DFT results

Crystal & Symmetry & Case & Theory & Remark & Result & observed \\
\hline
Y5GaSi2 & I4/mcm & - & r2SCAN & - & 4d-projected electron count per Y site in the occupied bands 2.0; occupied Y 4d band center relative to the Fermi level -1.83 eV; 4s-projected electron count per Ga site in the occupied bands 1.2; occupied Ga 4s band center relative to the Fermi level -6.23 eV; 4p-projected electron count per Ga site in the occupied bands 2.8; occupied Ga 4p band center relative to the Fermi level -1.51 eV & - \\
vanadium oxide VO$_{2}$ & C2/c & - & r2SCAN+U & - & opposite-spin valence band edge below the VBM 1.65 eV; opposite-spin conduction band edge above the CBM 0.68 eV & - \\
Ni-Rh-In compound NiRh$_{3}$In$_{4}$ & I4/mmm & - & r2SCAN & - & Fermi-level DOS projected onto Ni 3d orbitals (per eV per Ni atom) 0.60; Fermi-level DOS projected onto Rh 4d orbitals (per eV per Rh atom) 0.76; Fermi-level DOS projected onto In 5s orbitals (per eV per In atom) 0.030; Fermi-level DOS projected onto In 5p orbitals (per eV per In atom) 0.25 & - \\
Na-Sr-Sn compound Na$_{10}$SrSn$_{12}$ & I$\bar{4}$3m & - & r2SCAN & - & k²_max (thickness-shear mode) 1.0 %; max. e31,f (clamped film) 0.16 C m⁻²; max. energy harvesting FoM 0.17 GPa & - \\
amorphous 44.9In$_{2}$O$_{3}$–34.8SnO$_{2}$–20.3WO$_{3}$ (mol%) & - & - & r2SCAN & a learned potential made the glass & ε$_{s}$ 17.919 & - \\
BaAgGa6 & P4/mmm & - & r2SCAN & doubtful & DOS near E$_{F}$ (about ±0.2 eV) 0.311 states/eV per atom & - \\
silver bismuth telluride Ag$_{2}$BiTe$_{3}$ & Cmcm & - & r2SCAN+rVV10 & - & R at λ = 450 nm 58 %; R at λ = 550 nm 57 %; R at λ = 633 nm 58 %; R at λ = 650 nm 58 % & - \\
Y-Cu compound Y$_{5}$Cu$_{3}$ & P$\bar{1}$ & - & r2SCAN & - & μ$_{0M}$ 0.027 T; spin polarization at the Fermi level -12 % & - \\
Mn-Ir-Al compound Mn$_{3}$Ir$_{4}$Al & Pmmm & - & r2SCAN + spin-orbit coupling & - & MAE per unit volume 5.28 MJ/m³; magnetic anisotropy energy (MAE) 1.2 meV per magnetic atom & - \\
VHf$_{2}$S$_{2}$Se$_{4}$ & P$\bar{3}$m1 & +1.6% axial strain along [0001] at fixed cross-section & PBEsol+DMFT & - & largest long-lived d-shell local moment in the paramagnetic state 0.997 μ_B; instantaneous d-shell moment (maximum over sites) 1.992 μ_B; quasiparticle mass enhancement factor m*/m$_{b}$ 1.972 & - \\
ordered BeTe$_{0.5}$Se$_{0.5}$ & P$\bar{4}$m2 & electrons as charge carriers & HSE06 + spin-orbit coupling & - & peak relaxation-time-normalized power factor at 300 K with S at least 100 μV K⁻¹ in absolute value 2.7 ×10¹⁰ W/(m K² s); peak relaxation-time-normalized power factor at 600 K with S at least 100 μV K⁻¹ in absolute value 14 ×10¹⁰ W/(m K² s); peak relaxation-time-normalized power factor at 900 K with S at least 100 μV K⁻¹ in absolute value 36 ×10¹⁰ W/(m K² s) & - \\
thallium plutonium titanium chloride TlPuTiCl$_{6}$ & C2/c & - & r2SCAN+U+rVV10 & - & Pu spin moment magnitude (with SOC) 4.61 μ_B; Ti spin moment magnitude (with SOC) 1.50 μ_B; total m$_{s}$ (with SOC) 6.85 μB per formula unit & - \\
TiMoPt2 & P4/nmm & - & r2SCAN & - & total magnetic moment per atom 0.00 μB/atom & - \\
Pd-Au compound PdAu$_{5}$ & C2/m & - & LDA & - & DOS near E$_{F}$ (about ±0.2 eV) 0.299 states/eV per atom & - \\
GeS/ZrSeS heterobilayer & - & - & r2SCAN+rVV10 with HSE06 band edges & - & conduction-band offset (GeS minus ZrSeS) 1.63 eV & - \\
chromium phosphide CrP$_{4}$ & C2/c & - & PBE0 & - & a-axis length 5.174 Å; length of lattice vector b 10.883 Å; unit-cell parameter c 5.992 Å; ∠(a, c) 111.72 degrees & a = 5.191, b = 10.76, c = 5.771 Å (on the paper's own axes) \\
Hf-Ir-Ga compound Hf$_{2}$IrGa$_{3}$ & Cm & - & r2SCAN & - & stiffness coefficient c$_{44}$ 68.3 GPa; stiffness coefficient c$_{55}$ 59.1 GPa; stiffness coefficient c$_{66}$ 63.7 GPa; stiffness coefficient c$_{15}$ 5.6 GPa; stiffness coefficient c$_{25}$ 11.7 GPa; stiffness coefficient c$_{35}$ 17.5 GPa & - \\
Sc-Rh-Sn compound ScRhSn & P$\bar{6}$2m & - & r2SCAN & - & L* value 76; a* value -2; CIE 1976 b* coordinate 3; CIELAB chroma 3 & - \\
Ta-Zn compound Ta$_{8}$Zn & - & (110) surface slab, about 14 Å thick, with zirconium in place of the outermost tantalum & HISS & - & calculated E$_{gap}$ 0.00 eV & - \\
AlScCu2Se4 & I-42m, #121 & +0.5% biaxial strain in the (001) plane & PET-MAD-S 1.6 (machine-learned potential) & - & volume 22.9 A^3/atom & - \\
Ta-Fe compound Ta$_{4}$Fe$_{3}$ & I4/mmm & - & r2SCAN + spin-orbit coupling & - & MAE per unit volume -2.69 MJ/m³; magnetic anisotropy energy (MAE) -0.59 meV per magnetic atom; spin magnetization 0.44 T & - \\
barium silver antimonide BaAgSb & P6$_{3}$/mmc & antimony-site tin, in the growth regime where the defect forms most readily & r2SCAN+rVV10 with HSE06 band edges & - & formation energy with the Fermi level at midgap 0.02 eV & - \\
TbSF & P4/nmm & - & r2SCAN & - & bulk elastic modulus 117 GPa & - \\
Al$_{3}$Cu$_{2}$CoTaScLi & Pm & (001) plane strained biaxially by -1.6% & r2SCAN & - & longest Li bond length in the first coordination shell 3.032 Å; ε$_{zz}$ (z normal to the (001) plane) 1.633 % & - \\